Computed values

Calculations on lithium hydride (LiH) (Fm-3m) with r2SCANh yield a ΔEf of -0.48 eV/atom. In experiments on LiH (Fm-3m), the formation enthalpy is -90.5 kJ/mol (fcc). With DFT-r2SCAN, we obtain for YAlWO₆ (P-31c) a max. phonon frequency of 838 cm^-1, an average phonon wavenumber of 401 cm^-1, a Debye temperature ΘD based on the mean phonon frequency ⟨ω⟩ of 770 K, a width of the largest phonon bandgap of 36 cm^-1, a ZPVE of 74.6 meV per atom and a specific isochoric heat capacity cv at T = 298 K of 0.409 J/g·K. With LDA+U, we obtain for TlUF6 (R-3) a volume of 15.5 Å³/atom. With r2SCAN+U and HSE06, we obtain for CoTiF₆ (R-3) a frequency ω of the strongest infrared-active mode of 541 cm^-1, an IR intensity of the most intense mode of 1919 km/mol, a sum of IR intensities of 3814 km/mol and a frequency of the highest polar LO mode of 720 cm^-1. With DFT-HSE06, we obtain for ZnRuSbO6 (P42nm) a calculated band-gap energy of 1.85 eV. With r2SCAN with HSE06 band edges, we obtain for Si on Al's site in monoclinic AlNbO4 (C2/m) (remark: further charges may be stable) an E_ZPL (hole capture, initial charge 0) of 3.75 eV, a relaxation energy E_rel (hole capture, initial charge 0) of 0.87 eV, an average vibrational quantum for hole capture by a center of charge 0 of 88 meV, a lower-bound estimate of the Huang–Rhys parameter S for hole trapping in charge state 0 of 9.8, a crossing-point barrier for nonradiative multiphonon hole capture by the center in charge state 0 of 2.40 eV and a luminescence peak if a centre of charge 0 captures a hole radiatively of 2.89 eV. Calculations on YPtSn (P-62m) with DFT-r2SCAN yield a root mean square atomic displacement (Y, ∥ c, 298 K) of 0.080 Å, an rms vibrational amplitude of yttrium in a direction perpendicular to c at 298 K of 0.079 Å, a root mean square atomic displacement (Pt, ∥ c, 298 K) of 0.087 Å, an rms vibrational amplitude of platinum in a direction perpendicular to c at 298 K of 0.077 Å, a root mean square atomic displacement (Sn, ∥ c, 298 K) of 0.075 Å and an rms vibrational amplitude of tin in a direction perpendicular to c at 298 K of 0.073 Å. Calculations on V3Rh4Zn (Pmma) with DFT-r2SCAN yield a maximum spin moment within an atomic sphere of 1.33 Bohr magnetons. With RPBE, we obtain for the (010) Sr₅In surface (Cmcm) a RPBE adsorption energy of N of -0.62 eV. With HSE06+SOC, we obtain for CaAlSiH (P3m1) a thermopower S (undoped, T = 600 K) of -249 uV/K and a thermopower S (undoped, T = 900 K) of -202 uV/K. Calculations on SbTeBr (Pnma) with r2SCAN+rVV10 yield a volume of 32.8 Å³/atom. With PBEsol+D3(BJ), we obtain for 4H-carborundum (P6₃mc) (started as P63mc) a volume of 10.2 Å³/atom. In experiments on SiC (R3m), the volume is 10.35 Å³/atom (diffraction). With DFT-r2SCAN, we obtain for RhPdPt (Pmmn) an unscreened intraband plasma energy of 6.36 eV, an unscreened plasma energy (minimum over polarisation directions) of 5.65 eV, a plasmonic figure of merit −ε′/ε″ at 633 nm of 1.3, a solar absorptance of an opaque sample of 18 %, a luminous transmittance T_lum for a 10 nm thin film of 16 % and a spectral extent of optical hyperbolicity of 0.00 eV. Calculations on Tm(SO4)(OH) (P21/c) with DFT-r2SCAN yield an rms displacement of Tm along the a axis at 298 K of 0.071 Å, an rms displacement of Tm along the b axis at 298 K of 0.077 Å, a root mean square atomic displacement (Tm, ∥ c, 298 K) of 0.067 Å, an rms displacement of H along the a axis at 298 K of 0.160 Å, an rms displacement of H along the b axis at 298 K of 0.133 Å and a root mean square atomic displacement (H, ∥ c, 298 K) of 0.165 Å. Calculations on LiUO₂(AsO₄)·4H₂O (P4/n) with DFT-HSE06 yield a calculated band-gap energy of 5.02 eV. With DFT-r2SCAN, we obtain for CdAl₄O₇ (C2/c) a static dielectric constant ε0 of 9.5. With DFT-r2SCAN, we obtain for TaVW₂ (Fm-3m) an average partial charge on tantalum by Bader partitioning of 0.53 e, an average partial charge on vanadium by Bader partitioning of 0.85 e and an average partial charge on tungsten by Bader partitioning of -0.69 e. With r2SCAN with HSE06 band edges, we obtain for K vacancy in KNa2YSi6O15 (Imma) (in the growth that favours it most) (remark: further charges may be stable) an E_f(q = 0, EF = E_VBM) of 1.70 eV and an E_f(q = -1, EF = E_VBM) of 3.52 eV. Calculations on the point defect V_C in Al₅C₃N (P6₃mc) (site 2b at 1/3 2/3 0.98) with r2SCAN with HSE06 band edges (remark: further charges may be stable) yield a number of unpaired electrons per defect of charge +2 of 0.00, a number of unpaired electrons per defect of charge +1 of 1 and a number of unpaired electrons per defect of charge 0 of 0.00. With r2SCAN+rVV10, we obtain for Ca₆TeSe₅ (C2/m) a phonon free energy at 50 K of 27 meV per atom, a phonon free energy at 100 K of 23 meV per atom, a phonon free energy at 200 K of 3 meV per atom, a phonon free energy at 298 K of -29 meV per atom, a phonon free energy at 600 K of -169 meV per atom and a phonon free energy at 1000 K of -415 meV per atom. With r2SCAN+SOC, we obtain for electrons in Al2BiAs (I-42d) (remark: The undoped crystal's own electrons and holes change the coefficient by 10 μV/K or more up to 10¹⁸ per cm³ at 900 K, and the second set's often at heavier doping and lower temperature too. Those values hang on the gap, and on giving electrons and holes the same relaxation time. r2SCAN usually makes a gap too narrow. HSE06 gives these bands a gap of 1.08 eV) a (PF/τ)_max (300 K) of 11 ×10¹⁰ W/(m K² s), a (PF/τ)_max (600 K) of 41 ×10¹⁰ W/(m K² s) and a (PF/τ)_max (900 K) of 81 ×10¹⁰ W/(m K² s). With DFT-r2SCAN, we obtain for Sr₂Au₄ZnSn₃ (P-4m2) a real part of the dielectric constant at a wavelength of 633 nm of -3.3 and an ε2 at 633 nm of 20. With DFT-PBEsol, we obtain for CeY₃Rh₄P₄ (C2) (remark: doubtful: the average over energy may be far from the value at the Fermi level itself, and can even change the other way) a DOS within ~0.4 eV of EF of 0.925 states/eV per atom. Calculations on the (010) surface of Be3MoN4 (Pmn21) with DFT-r2SCAN yield an E_surf of 0.99 J m-2. Calculations on CuPdF₄ (Pnc2) with r2SCAN+U yield an energy above the ground-state hull of 45 meV per atom and a crystallographic density Dx of 5.45 g/cc. Calculations on C₂₄H₂₀FeN₁₀O₂ (P-1) with r2SCAN+rVV10 yield a pressure coefficient of the band gap dE_g/dP of -44.1 meV/GPa, a calculated slope of Eg versus the natural logarithm of volume of 0.54 eV, a calculated V(∂Eg^dir/∂V) of 0.54 eV, a logarithmic derivative of the magnetic moment with respect to volume of -0.05 and a hydrostatic bulk modulus of 12.3 GPa. Calculations on Mg3Ca (Pm-3m) (on the lattice of Mg3Y) with DFT-PBEsol (remark: doubtful) yield a mean Fermi velocity ⟨vF⟩ of 7.049 10⁵ m/s. With optPBE-vdW, we obtain for Ba₂Ag₆SnPb (Amm2) a ΔEf of -0.26 eV/atom. Calculations on electrons in the conduction band of InNbO₃ (R-3) with HSE06+SOC yield a (PF/τ)_max (300 K) of 35 ×10¹⁰ W/(m K² s), a (PF/τ)_max (600 K) of 46 ×10¹⁰ W/(m K² s) and a (PF/τ)_max (900 K) of 50 ×10¹⁰ W/(m K² s). With r2SCAN with HSE06 band edges, we obtain for Cl on O's site in Ba2Ga6O11 (Pnnm) (site 4g at 0.06 0.3 0, in the growth that favours it most) (remark: further charges may be stable) an E_f(q = 0, EF = E_VBM) of 3.04 eV and an E_f(q = -1, EF = E_VBM) of 7.00 eV. Calculations on a film of Y₂C (0001) (R-3m) on MoO₃ (100) (Pnma) with r2SCAN+rVV10 yield a shortest distance across the interface of 2.22 Å and a dipole potential step across the interface of -2.63 eV. Calculations on PaOSI (R3m) with r2SCAN shifted to the HSE06 gap+SOC yield a calculated absorption onset energy minus bandgap of 0.14 eV, an absorption threshold for vertical transitions at α = 10 μm⁻¹ of 2.01 eV, a direct optical absorption coefficient α at λ = 589 nm of 12 per μm and a theoretical maximum power conversion efficiency of a 0.5 μm thick solar cell from direct absorption of 27.8 %.